Reported measurements

Q: What cell volume has been measured for Bi4Se2S (laitakarite, R-3m, hexagonal axes, Z = 3)?
A: 617.3 Å³, or 29.39 Å³ per atom.

Q: What cell volume has been measured for NdCrO4 (I41/amd, 24 atoms per cell, diffraction)?
A: 335.7 Å³, or 13.99 Å³ per atom.

Q: What cell volume has been measured for CaNb2O6 (Pbcn, 36 atoms per cell, powder, X-ray diffraction)?
A: 449.9 Å³, or 12.50 Å³ per atom.

Q: What cell volume has been measured for CaB12H12 (C2/c, 100 atoms per cell, 293 K, diffraction)?
A: 931.5 Å³, or 9.31 Å³ per atom.

Task: give the experimental result for Hg2Te2O7 (C2/c, Z = 8, diffraction).
Answer: cell volume 1175 Å³, or 13.35 Å³ per atom

Q: What cell volume has been measured for PdS (P42/m, 16 atoms per cell, 295 K, powder X-ray diffraction)?
A: 274.6 Å³, or 17.16 Å³ per atom.

Q: What cell volume has been measured for InPO4 (Cmcm, Z = 4, powder, X-ray diffraction)?
A: 289.6 Å³, or 12.07 Å³ per atom.

Task: give the experimental result for Na2CaV4O12 (P4/nbm, 38 atoms per cell, powder diffraction).
Answer: cell volume 538.1 Å³, or 14.16 Å³ per atom

Task: give the experimental result for NiSbS (ullmannite, P213, Z = 4).
Answer: cell volume 209.6 Å³, or 17.47 Å³ per atom

Task: give the experimental result for Ca3BN3 (P4/mmm, 7 atoms per cell, diffraction).
Answer: cell volume 103.5 Å³, or 14.78 Å³ per atom

Task: give the experimental result for DyB2C2 (P4/mbm, 10 atoms per cell, diffraction).
Answer: cell volume 101.6 Å³, or 10.16 Å³ per atom

Task: give the experimental result for C8H5F (P21, Z = 2, 90 K, diffraction).
Answer: cell volume 306.8 Å³, or 10.96 Å³ per atom